Calculated properties

Task: estimate the a learned potential, harmonic, at constant volume, without any electrons' part, on a structure that the potential relaxed and DFT didn't result for ErMgAg (P-62m).
Answer: harmonic heat capacity at 298 K by a learned potential 72.0 J/(mol K)

Q: What does r2SCAN meta-GGA give for the europium copper arsenide EuCuAs (#194)?
A: The energy above the convex hull is 0.0 meV atom⁻¹, the cohesive energy Ec is 3.96 eV/atom, the density of states at the Fermi energy is 0.32 per eV per atom, the bare Sommerfeld coefficient is 2.28 mJ/(mol K²) and the crystallographic density Dx is 7.64 g cm⁻³.

Task: estimate the PBEsol+DMFT result for Sc2Ni2Sn (Cmmm).
Answer: electronic specific heat coefficient 7.795 mJ/(mol K²)

Task: estimate the r2SCAN meta-GGA result for amorphous Fe-B-Ta (13 at.% B and 9 at.% Ta, balance Fe) (remark: a learned potential made the glass).
Answer: lattice vibrational entropy at room temperature 3.34 k_B per atom and zero-point vibrational energy 43.6 meV atom⁻¹

Q: What does PBEsol+DMFT give for CoLuPO (#129) (under biaxial strain of -1.5% in the (001) plane)?
A: The electronic specific heat coefficient is 10.044 mJ/(mol K²).

Q: What does PBEsol+DMFT give for ScPtCo2 intermetallic (#123) (under 10 GPa pressure)?
A: The electronic specific heat coefficient is 39.448 mJ/(mol K²).

Task: estimate the r2SCAN meta-GGA result for NbVMo2 intermetallic (#123).
Answer: energy above the convex hull 32 meV atom⁻¹, cohesive energy Ec 5.69 eV/atom, density of states at the Fermi energy 0.60 per eV per atom, bare Sommerfeld coefficient 5.64 mJ/(mol K²) and crystallographic density Dx 8.99 g cm⁻³

Task: estimate the PET-OMat, harmonic, at constant volume, on a structure that the potential relaxed and DFT didn't result for the tantalum cobalt arsenide TaCo2As3 (#187).
Answer: harmonic heat capacity at 298 K by a learned potential 141.6 J/(mol K)

Q: What does r2SCAN meta-GGA give for rhombohedral yttrium oxyfluoride (YOF)?
A: The average atomic volume at room temperature is 13.30 Å3/atom, the crystal density (300 K) is 5.16 g cm⁻³, the static bulk modulus is 146 GPa, the bulk modulus at 0 K is 142 GPa, the bulk modulus at room temperature is 138 GPa and the Cp at room temperature is 63.3 J/(mol K).
When it is measured, the volume is 13.10 Å³/atom (diffraction) and the density is 5.23 g/cm³ (rhombohedral, powder, X-ray density, X-ray diffraction).

Q: What does r2SCAN meta-GGA give for CuGa2 in which palladium replaces 1 of 7 copper atoms?
A: The ΔV/V on formation from the elements is -8.40 %, the heat of formation is -0.133 eV/atom and the energy relative to competing phases is 0.00075 eV/atom.

Task: estimate the r²SCAN+U result for NiPtO2 (R-3m).
Answer: energy above the convex hull 2 meV atom⁻¹, density of states at the Fermi energy 0.35 per eV per atom, bare Sommerfeld coefficient 3.28 mJ/(mol K²), crystallographic density Dx 10.96 g cm⁻³ and SOC-corrected formation energy -0.908 eV/atom

Q: What does r²SCAN, harmonic give for La2Si3O9 (#176)?
A: The upper-to-lower edge frequency ratio of the lowest phonon band gap (r2SCAN, 1 if no gap) is 1.03, the vibrational zero-point energy at the r²SCAN level is 84.7 meV atom⁻¹ and the r²SCAN-calculated S_vib at 298 K is 253 J/(mol K).